First-principles data

- NbV2Au3 (P4/mmm, #123): SCAN volume 15.5 Å³ per atom
- Ca6Se3O2 (C2/m), +1% biaxial strain in the (001) plane: r2SCANh volume 23.0 Å³ per atom
- Ag7AuIn2Sb (Cm, #8): DFT (PBEsol) volume 18.3 Å³ per atom
- NbIrSi (P-62m, #189), ISPIN = 1: r2SCAN meta-GGA volume 14.8 Å³ per atom [experiment: NbIrSi (Pnma): volume 14.76 Å³/atom (diffraction)]